- MnB2O4 in I-4, #82, double counting: following, kelvin: 600: PBEsol+DMFT at 600 K, paramagnetic largest long-lived local moment along one axis in paramagnetic DMFT 4.9 μ_B, largest instantaneous local magnetic moment along one axis from DMFT 4.88 μ_B
- LaSi2Ge2 in P-3m1: MACE-MPA-0 (machine-learned potential) elastic constant C44 41.08 GPa, Poisson's ratio from the Hill-averaged bulk and shear moduli 0.390, longitudinal wave speed cL in a polycrystal 4.016 km/s, speed of sound (shear waves, polycrystal) 1.705 km/s, ΘD (elastic) 205.3 K
- GaPH3Cl in Cm, #8: r2SCAN+D4 heat of formation -0.38 eV atom⁻¹
- RuPo2 in Pa-3, #205: r2SCAN meta-GGA magnetic moment per atom 0.00 Bohr magnetons per atom
- NaPS2 in P21/m: HSE06+D3 magnetic moment per atom 0.00 Bohr magnetons per atom
- RbKZn2F6 in Fm-3m: PET-MAD-S 1.6 (machine-learned potential) average volume per atom 13.5 Å3/atom
- NaSeO2F in Cc, #9: r2SCAN meta-GGA average volume per atom 14.9 Å3/atom
- BaHgSbF in P4/nmm, #129: r2SCAN with spin-orbit coupling E_inv (r2SCAN, negative for inverted bands) 0.31 eV
- FeSi-type ruthenium monosilicide: r2SCAN meta-GGA average volume per atom 13.0 Å3/atom
- (11-20) Li2HCl surface in R-3m, #166, 15.0 Å thin film: HSE06@PBE surface electron affinity (EA) 1.51 eV
- Gd3CHSe2 in P63/mmc, #194: DFT (PBE) D_calc 7.85 g/cm³, decomposition energy (negative if stable) 19 meV/atom, crystal binding energy relative to isolated atoms 5.02 eV atom⁻¹
- PdS2 in C2/m: r2SCAN+rVV10 average volume per atom 18.4 Å3/atom; vs experiment: PdS2 (Pbca): volume = 18.99 Å³/atom (diffraction)
- FeTcF6 in P-1, #2: r2SCAN+U D_calc 4.23 g/cm³
- GaAlN2 in P4/mmm, #123, -3% axial strain along [001] at fixed cross-section: r2SCAN meta-GGA frequency of the lowest Γ-point optical mode (negative values denote imaginary frequencies) 252.2 cm^-1
- LuMg2AlSe5 in P-3m1, #164: r2SCAN meta-GGA D_calc 4.94 g/cm³, decomposition energy (negative if stable) 47 meV/atom, crystal binding energy relative to isolated atoms 4.15 eV atom⁻¹
- TlBaLaBr6 in P-6: r2SCAN+rVV10 total (electronic + ionic) dielectric constant 12.6
- Ge2SiO6 in Cm: r2SCAN+rVV10 heat of formation -2.16 eV atom⁻¹
- RhSn4 in P4/mmm, #123: r2SCAN meta-GGA heat of formation -0.16 eV atom⁻¹
- Nb2CS2 in R-3m: r2SCAN meta-GGA solar-weighted absorptance of a planar surface 60 %, LSPR quality factor −ε′/ε″ (λ = 633 nm) 0.00, spectral reflectance at 633 nm 45 %, luminous transmittance in daylight (10 nm film) 33 %
- CaVO3(OH) in Cm, #8: r2SCAN meta-GGA magnetic moment per atom 0.00 Bohr magnetons per atom
- α-ferric fluoride: HSE06 hybrid DFT HSE06 band gap reduction on ferromagnetic spin alignment 1.55 eV, HSE06 band gap in the ferromagnetic state 3.90 eV
- MgNiGa in Imma, #74: r2SCAN meta-GGA heat of formation -0.37 eV atom⁻¹
- Mo2SSe3 in P-3m1, #164, (0001) plane strained biaxially by -1.5%: r2SCAN+rVV10 calculated energy band gap 0.69 eV
- CaMn3Fe3P4 in P-6m2, #187: r2SCAN meta-GGA D_calc 5.60 g/cm³, crystal binding energy relative to isolated atoms 4.15 eV atom⁻¹, density of states at the Fermi level 0.441 per eV per atom